Calculated properties

zinc-blende BeTe(110) grown on tetragonal AlInP2(100) [zincblende (110)], lattice match 2
functional: r2SCAN+rVV10
remark: not checked against measurements
valence offset (film less substrate): 0.42 eV
conduction offset (film less substrate): 0.65 eV

A15 GaCr3 (Pm-3n)
functional: HSEsol
formation energy: -0.07 eV/atom
experimental value: formation enthalpy = -47.2 kJ/mol, or -0.1223 eV/atom (powder, 298 K, direct synthesis calorimetry)